First ionization energy
- C: 11.26 eV
- Al: 5.99 eV
- Te: 9.01 eV
- Hg: 10.44 eV
- Ba: 5.21 eV
- V: 6.75 eV
- S: 10.36 eV
- Be: 9.32 eV
- Sb: 8.61 eV
- Cm: 5.99 eV